r2SCAN+rVV10 run on RbAcTiS4 (space group P21/m) finished: volume = 28.9 A^3/atom
r2SCAN meta-GGA run on CsNi12CuZn9Sb2 (space group P4/mmm) finished: volume = 14.3 A^3/atom
r2SCAN meta-GGA run on Co3Si5 (space group C2/m) finished: volume = 11.9 A^3/atom
r2SCAN meta-GGA run on Mn6Ga2Ge (space group C2/m) finished: volume = 14.4 A^3/atom
r2SCAN meta-GGA run on YFe4Si6 (space group I-42m) finished: volume = 13.7 A^3/atom
r2SCAN meta-GGA run on Pb3Cd2S3Te2 (space group R3m) finished: volume = 27.0 A^3/atom
r2SCAN+rVV10 run on K2HgSnSe4 (space group I-42m) finished: volume = 28.0 A^3/atom; vs lab value: volume = 28.27 Å³/atom (diffraction)
DFT-LDA run on CaNb2Se6 (space group C2/m) finished: volume = 26.3 A^3/atom